{"compound": "Sn5Mg2Se3Te4", "space_group": "Imm2", "method": "PET-OMAD-S (machine-learned potential)", "formation energy [eV per atom]": -0.51}
{"compound": "Heusler Co2TiSn", "method": "AM05", "formation energy [eV per atom]": -0.41, "experiment": "formation enthalpy -154 kJ/mol (powder, 298 K, high-temperature direct synthesis calorimetry)"}